First-principles data

GGA-PBE gives rock-salt ScS (Fm3̄m) (under 7.5 GPa) a density of states within about 0.2 eV of the Fermi level of 0.467 states/eV per atom and a mean Fermi velocity of 7.947 10⁵ m/s.

WC gives Hf₂TiC₂N (P3̄m1) a density of states within about 0.2 eV of the Fermi level of 0.181 states/eV per atom.

r²SCAN predicts that TiOs (Pm-3m) (on the lattice of HfOs) has a density of states within about 0.2 eV of the Fermi level of 0.171 states/eV per atom, a Drude plasma energy (mean over directions) of 3.036 eV and a resistivity times mean free path, ρλ (mean over directions) of 34.06 10⁻¹⁶ Ω m².

GGA-PBEsol gives Cr₂SbTe (P6̄m2) a density of states within about 0.2 eV of the Fermi level of 0.578 states/eV per atom, a mean Fermi velocity of 4.162 10⁵ m/s, a spin polarisation near the Fermi level of 29.12 % and a largest spin moment on one atom of 2.909 μB.

LDA gives C15 TaV₂ (Fd3̄m) a density of states within about 0.2 eV of the Fermi level of 1.248 states/eV per atom.

r²SCAN gives TiNb3 (P4/mmm) a density of states within about 0.2 eV of the Fermi level of 1.592 states/eV per atom, a mean Fermi velocity of 4.005 10⁵ m/s, an elastic constant C11 of 214.9 GPa, an elastic constant C12 of 129.6 GPa, an elastic constant C13 of 125.3 GPa and an elastic constant C33 of 196.9 GPa.

GGA-PBEsol gives ScAu₂ (I4/mmm) a density of states within about 0.2 eV of the Fermi level of 0.353 states/eV per atom, a mean Fermi velocity of 5.746 10⁵ m/s, a shear modulus (Hill average) of 53.90 GPa, a Young's modulus (Hill average) of 143.2 GPa, an elastic constant C11 of 167.8 GPa and an elastic constant C12 of 131.4 GPa.

GGA-PBE gives fcc Al (ε_biax = +1.5% in the (001) plane) a density of states within about 0.2 eV of the Fermi level of 0.392 states/eV per atom, a mean Fermi velocity of 14.95 10⁵ m/s, a Drude plasma energy (mean over directions) of 12.46 eV, a Drude plasma energy (in the basal plane) of 12.55 eV, a Drude plasma energy (along c) of 12.29 eV and a resistivity times mean free path, ρλ (mean over directions) of 5.061 10⁻¹⁶ Ω m². In the lab, unstrained Al (Fm-3m) shows a plasma energy of 14.76 eV (Drude parameter), a plasma energy of 14.8 eV, a plasma energy of 14.98 eV and a product of resistivity and mean free path of 7.6 10⁻¹⁶ Ω m² (single crystal, by Fuchs' model, residual resistivity against thickness).